Calculated properties

PBEsol+DMFT run on LaNiO3 (R-3c), +3% biaxial strain in the (0001) plane finished: electronic heat capacity coefficient γ = 10.970 mJ/(mol K²); vs experiment: LaNiO3 (R-3c): Sommerfeld coefficient 11.7 mJ/(mol K²) (on a single crystal)
PBEsol+DMFT run on GaCoFeV (F-43m), ε_biax = +1.6% in the (001) plane finished: electronic heat capacity coefficient γ = 25.524 mJ/(mol K²)
PBEsol+DMFT run on MoTi₄C₄ (I4/m) finished: electronic heat capacity coefficient γ = 10.197 mJ/(mol K²)
PBEsol+DMFT run on RhW₄ (I4/m), at the lattice parameters of W₄Ag finished: electronic heat capacity coefficient γ = 13.125 mJ/(mol K²)
PBEsol+DMFT run on AlCo₃ (I4/mmm) finished: electronic heat capacity coefficient γ = 115.64 mJ/(mol K²)
PBEsol+DMFT run on Al₄Pt₂Ti (R-3m), (0001) surface plane, 13.8 Å thick layer finished: electronic heat capacity coefficient γ = 15.491 mJ/(mol K²)
PBEsol+DMFT run on RuO2 (C2/m), (100) surface, 6.9 Å film finished: electronic heat capacity coefficient γ = 10.899 mJ/(mol K²)
PBEsol+DMFT run on Mo15Ru (Pm-3m), on the lattice of Ta15Ru finished: electronic heat capacity coefficient γ = 35.09 mJ/(mol K²)
PBEsol+DMFT run on AuTaTi₂ (Ama2) finished: electronic heat capacity coefficient γ = 9.492 mJ/(mol K²)
PBEsol+DMFT run on Ru3Pd3Al5Sn (Cmm2) finished: electronic heat capacity coefficient γ = 6.19 mJ/(mol K²)
PBEsol+DMFT run on ordered ZrW₀.₅Mo₁.₅ (R-3m) finished: electronic heat capacity coefficient γ = 3.792 mJ/(mol K²)
PBEsol+DMFT run on Al₂PtRh (Fm-3m) finished: electronic heat capacity coefficient γ = 6.004 mJ/(mol K²)
PBEsol+DMFT run on 1T-NbS₂, under 1.5 GPa pressure finished: electronic heat capacity coefficient γ = 4.815 mJ/(mol K²); vs experiment: NbS2 (P63/mmc): Sommerfeld coefficient 18.39 mJ/(mol K²) (below 10 K, from the heat capacity, on a polycrystal)
PBEsol+DMFT run on Mo₃VN₄ (P-6m2) finished: electronic heat capacity coefficient γ = 12.408 mJ/(mol K²)
PBEsol+DMFT run on V₄N₃ (R-3m), at the lattice parameters of Ti₄N₃ finished: electronic heat capacity coefficient γ = 18.676 mJ/(mol K²)
PBEsol+DMFT run on Ta4CoP (P4/mcc) finished: electronic heat capacity coefficient γ = 10.164 mJ/(mol K²)